Calculated properties

| Compound | Symmetry | Case | Theory | Remark | Result | experiment |
|---|---|---|---|---|---|---|
| tetragonal Ba2MgO2Cl2 | I4/mmm | - | r2SCAN | - | distance to the convex hull 52 meV per atom; cohesive energy (E_coh) 4.90 eV atom⁻¹; mass per unit volume 4.68 g/cm3 | - |
| Rb2KIrF6 | Fm-3m | - | r2SCAN | - | mean atomic volume 18.0 Å^3/atom | - |
| hexagonal Hf3N | P6_322 | - | LDA | - | computed band gap 0.00 eV | - |
| rhombohedral CaMgSe2 | R-3m | Li_Mg defect | r2SCAN with HSE06 band edges | further charges may be stable | (0/1-) thermodynamic transition level above the valence band edge 0.08 eV; (0/1-) thermodynamic transition level below the conduction band edge 3.28 eV | - |
| monoclinic C6H4Br2ClN | P2_1/c | - | r2SCAN+rVV10 | - | mean atomic volume 13.5 Å^3/atom | volume 14.33 Å³/atom (296 K, diffraction) |
| rhombohedral TlDyS2 | R-3m | conduction electrons | r2SCAN+SOC | - | S at carrier concentration 1e+18 cm⁻³ and T = 600 K -705 uV/K; S at carrier concentration 1e+19 cm⁻³ and T = 600 K -507 uV/K; S at carrier concentration 1e+20 cm⁻³ and T = 600 K -310 uV/K; S at carrier concentration 1e+21 cm⁻³ and T = 600 K -131 uV/K | - |
| rhombohedral InSbTe3 | R3m | - | HSEsol | - | computed band gap 0.72 eV | - |
| orthorhombic Cu2CoO3 | Pmmn | - | r2SCAN+U shifted to the HSE06 gap | - | refractive index along the a axis at 589 nm 3.34; refractive index n along [010] at λ = 589 nm 2.48; n (E ∥ c, λ = 589 nm) 2.23 | - |
| monoclinic TaPtGe | P2_1/m | - | LDA | - | electronic density of states near the Fermi level (within about 0.2 eV) 0.378 states/eV per atom | - |
| Fm-3m LiF(100)/Fd-3m C(100) junction | - | - | r2SCAN+rVV10 | - | minimum interfacial distance 2.42 Å | - |
| tetragonal ordered In0.1875Ga0.75Al0.0625 | P4/mmm | - | r2SCAN | - | abs. cross section per particle volume (small sphere in water, 400–700 nm) 2.9 μm²/μm³; abs. cross section per particle volume (small sphere in water, 700–1350 nm) 0.86 μm²/μm³ | - |
| Fm-3m SrF2(111) on Fm-3m K2PdCl6(111) | - | - | r2SCAN+rVV10 | - | ideal work of separation 0.367 J/m^2; minimum interfacial distance 2.55 Å; interfacial dipole shift 0.384 eV | - |